Calculated properties

When Sr2Cu(OH)6 [P21/c] is calculated with r2SCAN+U, the net magnetization is 0.00 μB/atom. When triclinic C$_{20}$H$_{34}$N$_2$NiO$_4$P$_2$S$_4$ [P$\bar{1}$] is calculated with r2SCAN+rVV10, the net magnetization is 0.03 μB/atom. We ran r²SCAN on cubic CoPt$_6$Cu [Fm$\bar{3}$m] and found that its net magnetization is 0.37 μB/atom. Measurements on CoPt6Cu (alloy, Pm-3m) find a saturation moment per atom of 0.35 μB (5 K, SQUID magnetization at 5 T). When cubic Mg$_6$MnS$_8$ [Fm$\bar{3}$m] is calculated with r²SCAN, the net magnetization is 0.00 μB/atom. When tetragonal YbPdP [I4$_1$md] is calculated with r²SCAN, the net magnetization is 0.00 μB/atom. We ran HISS on tetragonal Na$_3$MnCl$_5$ [I4/mcm] and found that its net magnetization is 0.56 μB/atom. When cubic LaMn$_4$P$_{12}$ [Im$\bar{3}$] is calculated with r²SCAN, the net magnetization is 0.29 μB/atom. When monoclinic CaCuCrS$_3$ [P2$_1$/m] is calculated with r²SCAN, the net magnetization is 0.00 μB/atom. When rhombohedral MgNiSn$_2$O$_6$ [R3] (spins alternating (0001) planes) is calculated with r2SCAN50, the net magnetization is 0.00 μB/atom. When tetragonal Sc$_3$FePd$_{12}$ [P4/mmm] is calculated with r²SCAN, the net magnetization is 0.00 μB/atom. We ran r2SCAN+U on monoclinic TlCeBr$_4$ [C2/c] and found that its net magnetization is 0.17 μB/atom. When tetragonal ScZr$_2$Cu [P4mm] is calculated with r²SCAN, the net magnetization is 0.17 μB/atom. When monoclinic TlPb$_2$PuBr$_8$ [P2/m] is calculated with r2SCAN+U, the net magnetization is 0.42 μB/atom. When BaB2C4 [Cmcm] is calculated with r2SCAN+rVV10, the net magnetization is 0.00 μB/atom. When tetragonal Re$_8$CuSi$_5$ [P4/mmm] is calculated with r²SCAN, the net magnetization is 0.00 μB/atom. When La3MnSb5 [P63/mcm] is calculated with WC, the net magnetization is 0.38 μB/atom. We ran r²SCAN on triclinic MgMnV(PO$_4$)$_2$F$_2$ [P$\bar{1}$] and found that its net magnetization is 0.00 μB/atom. When triclinic CsTlFe$_2$Br$_8$ [P$\bar{1}$] is calculated with r2SCAN+U+rVV10, the net magnetization is 0.00 μB/atom. When triclinic AgCuMgSiTe$_3$Se [P1] is calculated with r2SCAN+rVV10, the net magnetization is 0.00 μB/atom. When cubic Fe$_{13}$Pb$_3$ [Pm$\bar{3}$m] is calculated with r²SCAN, the net magnetization is 2.19 μB/atom. We ran HSE on tetragonal LiBaPdAlS$_4$ [I$\bar{4}$] and found that its net magnetization is 0.00 μB/atom. When orthorhombic RbPuF$_4$ [Pnma] is calculated with r²SCAN, the net magnetization is 0.00 μB/atom. When triclinic Sc$_3$CrMn$_8$ [P1] is calculated with r²SCAN, the net magnetization is 0.00 μB/atom. When trigonal GaAlSe$_3$ [P31c] is calculated with r2SCAN+rVV10, the net magnetization is 0.00 μB/atom. We ran r2SCAN+rVV10 on trigonal SrHgPaCl$_6$ [P$\bar{3}$1c] and found that its net magnetization is 0.11 μB/atom. We ran r²SCAN on monoclinic Mn$_2$Al$_9$ [P2$_1$/c] and found that its net magnetization is 0.00 μB/atom. When cubic Fe$_3$Ge [Pm$\bar{3}$m] (spins parallel) is calculated with SCAN+rVV10, the net magnetization is 1.92 μB/atom. In the lab, Fe3Ge (cubic L1_2 (ε1), Pm-3m) shows a saturation moment per atom of 1.65 μB (0 K). When orthorhombic CsLiPuSe$_3$ [Cmcm] is calculated with r2SCAN+rVV10, the net magnetization is 0.00 μB/atom. When zinc-blende cuprous fluoride is calculated with AM05, the net magnetization is 0.00 μB/atom. When monoclinic Y$_4$FeRuCo$_2$ [Pm] (+0.75% biaxial strain in the (010) plane) is calculated with HSE (remark: doubtful: the cell isn't fully relaxed), the net magnetization is 0.60 μB/atom. When Co7Al [Fm-3m] (+1.5% uniaxial strain along [001]) is calculated with r²SCAN, the net magnetization is 1.46 μB/atom. We ran r2SCANh on triclinic Ba$_2$V$_2$O$_7$ (barium divanadate) [P$\bar{1}$] and found that its net magnetization is 0.00 μB/atom.